First-principles data

Q: What does r2SCAN give for scheelite-type EuAsO$_{4}$ (remark: the magnetic order is undecided)?
A: The max. atomic moment is 5.97 μB, the magnetisation μ$_{0M}$ is 0.95 T and the E(lowest non-FM order) − E(FM) is 0.0 meV per magnetic atom.

Q: What does r2SCAN give for AgP2O6 [Pbam]?
A: The max. atomic moment is 0.51 μB, the magnetisation μ$_{0M}$ is 0.00 T and the E(lowest non-FM order) − E(FM) is -45 meV per magnetic atom.

Q: What does r2SCAN+U give for CuCo$_{4}$O$_{5}$ [P$\bar{1}$]?
A: The max. atomic moment is 2.58 μB and the magnetisation μ$_{0M}$ is 0.00 T.

Task: estimate the r2SCAN+U result for FeO(OH)$_{2}$ [P1].
Answer: max. atomic moment 3.87 μB, magnetisation μ$_{0M}$ 0.00 T and E(lowest non-FM order) − E(FM) -3 meV per magnetic atom

Q: What does PBE give for Mn3GeC [R-3m]?
A: The max. atomic moment is 1.46 μB, the magnetisation μ$_{0M}$ is 0.00 T, the abs((N_↑ − N_↓)/(N_↑ + N_↓)) at E$_{F}$ is 0.0 % and the E(lowest non-FM order) − E(FM) is -26 meV per magnetic atom.

Q: What does r2SCAN+U give for Fe$_{5}$Ti$_{3}$O$_{12}$ [P1]?
A: The max. atomic moment is 3.92 μB, the magnetisation μ$_{0M}$ is 0.67 T and the E(lowest non-FM order) − E(FM) is -68.2 meV per magnetic atom.

Task: estimate the r2SCAN result for GdRh$_{4}$Cd$_{5}$ [P4/m].
Answer: max. atomic moment 7.04 μB, magnetisation μ$_{0M}$ 0.46 T, abs((N_↑ − N_↓)/(N_↑ + N_↓)) at E$_{F}$ 2 % and E(lowest non-FM order) − E(FM) 1 meV per magnetic atom

Q: What does r2SCAN+rVV10 give for Sc$_{2}$HfSe$_{4}$ [Pm] (remark: the magnetic order is undecided)?
A: The max. atomic moment is 0.06 μB, the magnetisation μ$_{0M}$ is 0.01 T, the abs((N_↑ − N_↓)/(N_↑ + N_↓)) at E$_{F}$ is 3 % and the E(lowest non-FM order) − E(FM) is 1 meV per magnetic atom.

Q: What does r2SCAN give for PbFeO$_{3}$ [Pm$\bar{3}$m] (remark: the magnetic order is undecided)?
A: The max. atomic moment is 3.22 μB, the magnetisation μ$_{0M}$ is 0.81 T, the abs((N_↑ − N_↓)/(N_↑ + N_↓)) at E$_{F}$ is 44 % and the E(lowest non-FM order) − E(FM) is 2 meV per magnetic atom.
In experiments on PbFeO3 (charge-ordered orthorhombic perovskite superstructure, Cmcm), the ordered moment is 3.8 μB (for Fe, 2 K, neutron powder diffraction).

Task: estimate the r2SCAN result for KCr$_{2}$O$_{4}$ [P2$_{1}$/m].
Answer: max. atomic moment 2.11 μB, magnetisation μ$_{0M}$ 0.63 T, abs((N_↑ − N_↓)/(N_↑ + N_↓)) at E$_{F}$ 100 % and E(lowest non-FM order) − E(FM) 0.0 meV per magnetic atom

Task: estimate the r2SCAN+rVV10 result for CrB2O4F2 [Cm] (remark: the magnetic order is undecided).
Answer: max. atomic moment 1.49 μB, magnetisation μ$_{0M}$ 0.00 T and E(lowest non-FM order) − E(FM) 0.0 meV per magnetic atom

Q: What does r2SCAN+U give for barium nickel trioxide [Pm-3m]?
A: The max. atomic moment is 1.26 μB, the magnetisation μ$_{0M}$ is 0.00 T, the abs((N_↑ − N_↓)/(N_↑ + N_↓)) at E$_{F}$ is 100 % and the E(lowest non-FM order) − E(FM) is 211 meV per magnetic atom.

Q: What does r2SCAN+U give for Na2NiTiO4 [P2/c]?
A: The max. atomic moment is 1.68 μB, the magnetisation μ$_{0M}$ is 0.00 T and the E(lowest non-FM order) − E(FM) is -2 meV per magnetic atom.

Task: estimate the r2SCAN result for Rh$_{2}$FeIn [Fm$\bar{3}$m].
Answer: max. atomic moment 3.49 μB, magnetisation μ$_{0M}$ 0.88 T, abs((N_↑ − N_↓)/(N_↑ + N_↓)) at E$_{F}$ 62 % and E(lowest non-FM order) − E(FM) 37 meV per magnetic atom

Q: What does r2SCAN+U+rVV10 give for CsVBr$_{4}$ [P4/mbm]?
A: The max. atomic moment is 1.87 μB, the magnetisation μ$_{0M}$ is 0.00 T and the E(lowest non-FM order) − E(FM) is -1.4 meV per magnetic atom.

Q: What does r2SCAN+U give for Na$_{4}$FeO$_{4}$ [C2/c]?
A: The max. atomic moment is 3.12 μB, the magnetisation μ$_{0M}$ is 0.38 T and the E(lowest non-FM order) − E(FM) is 3 meV per magnetic atom.
Measurements on Na4FeO4 (P-1) find an ordered moment of 3.36 μB (for Fe, give or take 0.12, at 2 K, by neutron diffraction, on a powder).